Calculated properties

zircon ScVO4, N at the O position, defect formation energy minimized over growth conditions by r2SCAN with HSE06 band edges (remark: further charges may be stable) => formation energy (charge +1, Fermi level at VBM) 1.72 eV, formation energy (charge 0, Fermi level at VBM) 3.65 eV, formation energy (charge -1, Fermi level at VBM) 5.62 eV
Zr3Ni2AuZn3 (space group P-62m) by r2SCAN => number of 3d electrons per zinc atom in filled states 9.9, Zn 3d-band center vs. E_F (occupied states) -7.36 eV
BaAsS2 (space group P21/c), conduction-band electrons by r2SCAN+SOC => S (900 K, doping 1e+18 cm⁻³) -664 uV/K, S (900 K, doping 1e+19 cm⁻³) -466 uV/K, S (900 K, doping 1e+20 cm⁻³) -270 uV/K, S (900 K, doping 1e+21 cm⁻³) -97 uV/K
monolayer Mo0.5W0.5S2 stacked on monolayer WTe2 by r2SCAN+rVV10 => binding energy E_b 17.70 meV Å⁻², d_interlayer 3.64 Å, interface dipole potential step 0.103 eV
TlAg3TiSe4 (space group P-43m) by r2SCAN+rVV10 => EFG tensor eigenvalue V_zz for Tl 0.00 ×10²¹ V/m², EFG tensor eigenvalue V_zz for Ag -3.74 ×10²¹ V/m², asymmetry parameter of the electric field gradient at Ag 0.00, EFG tensor eigenvalue V_zz for Ti 0.00 ×10²¹ V/m², EFG tensor eigenvalue V_zz for Se -4.25 ×10²¹ V/m², asymmetry parameter of the electric field gradient at Se 0.00
CaF2(110) covered by TiN(100) by r2SCAN+rVV10 => shortest interatomic distance across the interface 2.12 Å, interfacial dipole energy 1.36 eV
LiCrGe2O6 (space group P21/c) by BEEF-vdW => site-resolved spin magnetic moment of Cr 2.38 Bohr magnetons [expt.: ordered moment = 2.33 μB (monoclinic pyroxene, low-temperature, powder, for Cr, neutron diffraction)]
CO2 (space group P6222) by PBEsol => electron effective mass 1.18 m_e
Mo(110) on YF3(111) (β-YF3 structure) by r2SCAN+rVV10 with HSE06 band edges => φ_Bn 3.67 eV
Ga8P7As (space group R3), neutral antisite As on the Ga sublattice (site 3 of 4), 32-atom simulation cell by HISS => calculated maximum gap around the Fermi energy 0.955 eV, calculated electronic gap between occupied and empty levels 0.955 eV
C16H13NO4 (space group P-1) by r2SCAN+rVV10 => electron effective mass in a direction tilted 13 degrees from the a axis 12 m_e, effective electron mass at 14° to the [111] direction 42 m_e
V6O13 (space group C2/m) by r2SCAN+U => R(450 nm) 22 %, R(550 nm) 19 %, R(633 nm) 26 %, R(650 nm) 26 %
LaMgSn6 (space group P4/mmm) by r2SCAN => average volume per atom 26.6 Å³/atom
SrPdAl4 (space group Pmma) by r2SCAN => unscreened Drude plasma energy 3.43 eV, minimum unscreened plasma energy over polarizations 2.88 eV, lowest plasmon energy ħω_pl 13.74 eV, plasmonic quality factor −ε_1/ε_2 at 633 nm 0.05, solar absorptance of an opaque sample 41 %, T_lum (film thickness 10 nm) 15 %
a-Si0.54La0.39Mg0.07O1.74 by r2SCAN (remark: a learned potential made the glass) => DC dielectric constant 13.133
Mg2HgCdSe4 (space group P3m1) by PBEsol+D3 => average volume per atom 27.1 Å³/atom